DFT results

C12H32S2Si4 (P-1) | r2SCAN+rVV10 | field gradient Vzz (S) -27.2 ×10²¹ V/m² | field gradient's asymmetry (S) 0.67 | quadrupole coupling size (S) 45.7 MHz | highest NQR line (S) 24.5 MHz
Bi2O2Se(103)/Ge3N4(10-10) interface | r2SCAN+rVV10 | work of separation 1.71 J/m² | shortest distance across 1.78 Å | interface dipole -0.71 eV
Ti0.57Nb0.43O2.215 glass | r2SCAN+rVV10 (remark: a learned potential made the glass) | harmonic heat capacity (500 K) 0.685 J/(g K) | harmonic heat capacity (600 K) 0.711 J/(g K)
BiO4Ru (Pc), 300 K | r2SCAN | median free path (heat carriers) 7.6 nm | median speed (heat carriers) 2.2 km/s | median lifetime (heat carriers) 4.1 ps
CaNpO6Pt (P-31c), 237Np Mössbauer spectrum | r2SCAN | isomer shift against NpAl2 (Np) -59 mm/s
zircon-type LuO4V | r2SCAN+D3 | lattice constant a 6.995 Å | lattice constant c 6.203 Å; vs expt.: a = 7.024, c = 6.229 Å (single crystal, 296 K, single-crystal XRD)
rocksalt EuTe | r2SCAN+rVV10 | mean phonon frequency (Eu) 84 cm-1 | mean phonon frequency (Te) 97 cm-1
SiTaOxNy glass (Si:Ta = 83:17, O:N = 95:5) | a learned potential | density 3.086 g/cm³ | number density 65.247 atoms/nm³ | mean coordination of the cations 4.159
Ga2SSe2 (Cc) | r2SCAN | mean electron effective mass 0.22 m_e
HfSSe (P3m1), at 2 GPa | PBEsol0 | calculated smallest direct gap 2.481 eV
ordered InTe0.75S0.25 (Pm) | PBEsol | mean distance from S to its 3 nearest neighbours 2.604 Å | mean distance from Te to its 3 nearest neighbours 2.892 Å
La2MgZnN (P4/mmm), at 4.5 GPa | AM05 (remark: without LO-TO splitting) | highest zone-center phonon frequency 599 cm-1
ordered Sn0.8Ge0.2Se (I4) | HSE06+SOC | undoped Seebeck coefficient with scattering by density of states (300 K) 13 μV/K | undoped Seebeck coefficient with scattering by density of states (600 K) -21 μV/K | undoped Seebeck coefficient with scattering by density of states (900 K) -26 μV/K
IrK5O6 (C2/m) | r2SCAN | energy above hull 0.0 meV/atom | cohesive energy 3.72 eV/atom | density 4.04 g/cm³ | formation energy with spin-orbit coupling -1.361 eV/atom | cohesive energy with spin-orbit coupling 3.67 eV/atom
Co5MnSe8 (F-43m) | r2SCAN | shear modulus 43.6 GPa | Young's modulus 112 GPa | Poisson ratio 0.29 | density 6.36 g/cm³ | hydrostatic bulk modulus 88.3 GPa | universal anisotropy index 0.12
Rb2S5(001)/BaMg2Bi2(10-11) interface | r2SCAN+rVV10 | work of separation 0.390 J/m² | shortest distance across 2.65 Å | interface dipole -0.665 eV
La3Ni2Pt7 (R-3m) | r2SCAN (remark: metallic, and in good metals electrons carry most of the heat) | bulk over shear modulus 2.63 | longitudinal sound speed 4.15 km/s | transverse sound speed 2.08 km/s | mean sound speed 2.34 km/s | Debye temperature 263 K | minimum lattice thermal conductivity 0.66 W/(m K)
PaMo6S8 (R-3) | r2SCAN | net magnetic moment 0.1 μB/atom
MgMnSb (Pnma) | r2SCAN | electrons per atom (filled shells, Mn 3d) 5.7 | band centre from the Fermi level (filled shells, Mn 3d) -3.21 eV | electrons per atom (filled shells, Sb 5s) 1.7 | band centre from the Fermi level (filled shells, Sb 5s) -10.45 eV | electrons per atom (filled shells, Sb 5p) 4.6 | band centre from the Fermi level (filled shells, Sb 5p) -3.70 eV
F6NaRb2Ti (Immm) | r2SCAN+U | mean Bader basin volume (Rb) 23.8 Å³ | mean Bader basin volume (Na) 7.8 Å³ | mean Bader basin volume (Ti) 7.9 Å³ | mean Bader basin volume (F) 15.1 Å³
VWMoGe6 (Fmm2), (100) surface, 9.3 Å film | WC (remark: doubtful: it includes the strain energy of another functional's geometry) | surface energy 1.9 J/m2
FO2SeTl (P2_1/m) | r2SCAN+rVV10 | electrons per atom (filled shells, O 2p) 4.8 | band centre from the valence band top (filled shells, O 2p) -2.84 eV | electrons per atom (filled shells, F 2p) 5.5 | band centre from the valence band top (filled shells, F 2p) -4.42 eV
AsBiO4 (P2_1/c) | GW (G₀W₀@r2SCAN) | calculated band gap 5.4 eV
GeTe4Zn2 (I-42m) | the study of doping limits (r2SCAN, against HSE06's band edges) | n-type doping limit below the conduction-band bottom 0.11 eV | p-type doping limit above the valence-band top 0.15 eV | higher doping limit 0.15 eV